With r2SCAN meta-GGA, we obtain for monoclinic GaRuO4 [P2_1/c] a volume of 10.3 Å³/atom.
With DFT (PBEsol), we obtain for cubic SrCu3Ge4O12 [Im-3] (lattice parameters set to SrCu3Sn4O12 values) a net moment of 0.15 μB/atom.
With r2SCAN+rVV10, we obtain for Rb3TaS4 [Pnma] an elastic constant (C11) of 38.0 GPa, an elastic constant (C12) of 16.1 GPa, an elastic constant (C13) of 11.3 GPa, an elastic constant (C22) of 27.6 GPa, an elastic constant (C23) of 14.4 GPa and an elastic constant (C33) of 32.8 GPa.
Calculations on rhombohedral RbTbSe2 [R-3m] with DFT (PBEsol) yield a lattice constant a of 4.185 Å and a lattice constant c of 23.584 Å. Experimentally, RbTbSe2 (R-3m) has a = 4.22, c = 23.631 Å (153 K, diffraction).
With r2SCAN+rVV10, we obtain for triclinic C9H10O4 [P-1] an elastic constant (C11) of 40.2 GPa, an elastic constant (C12) of 11.0 GPa, an elastic constant (C13) of 14.2 GPa, an elastic constant (C22) of 22.2 GPa, an elastic constant (C23) of 10.5 GPa and an elastic constant (C33) of 20.9 GPa.
With r2SCAN meta-GGA, we obtain for trigonal MnFe5Ge3 [P-31m] a nearest neighbours (Fe–Ge) of 2.38 Å, a nearest neighbours (Fe–Fe) of 2.57 Å and a nearest neighbours (Mn–Mn) of 2.57 Å.
Calculations on tetragonal SiGe7 [P-4m2] (uniaxial strain ε = +3% along [001]) with DFT (PBEsol) yield an energy relative to the unstrained cell of 6.095 meV/atom and a uniaxial stress, positive in tension of 2.960 GPa.
Calculations on cubic Ba4CaSb3O12 [Im-3m] with r2SCAN meta-GGA yield a field gradient Vzz (Ba) of 0.75 ×10²¹ V/m², a field gradient's asymmetry (Ba) of 0.00, a quadrupole coupling size (Ba) of 4.26 MHz, a highest NQR line (Ba) of 2.13 MHz, a field gradient Vzz (Ca) of 0.00 ×10²¹ V/m² and a field gradient Vzz (Sb) of -24.8 ×10²¹ V/m².
Calculations on I-42d MgGeAs2(001) on C2/m Ga2O3(100) with r2SCAN+rVV10 yield a work of separation of 0.83 J/m², a shortest distance across of 2.03 Å and an interface dipole of -0.32 eV.
With r2SCAN+rVV10 shifted to the HSE06 gap, we obtain for monoclinic LiCa2NpSe4 [P2/m] a refractive index at 589 nm (along b) of 2.43, a refractive index at 589 nm (at 34° from a) of 2.55 and a refractive index at 589 nm (at 15° from c) of 2.67.
With HSE06 hybrid DFT, we obtain for LuScBiTe [P1] a volume of 27.4 Å³/atom.
Calculations on hexagonal NbNi6Al [P-6m2] with r2SCAN meta-GGA yield an energy of formation of -0.32 eV/atom.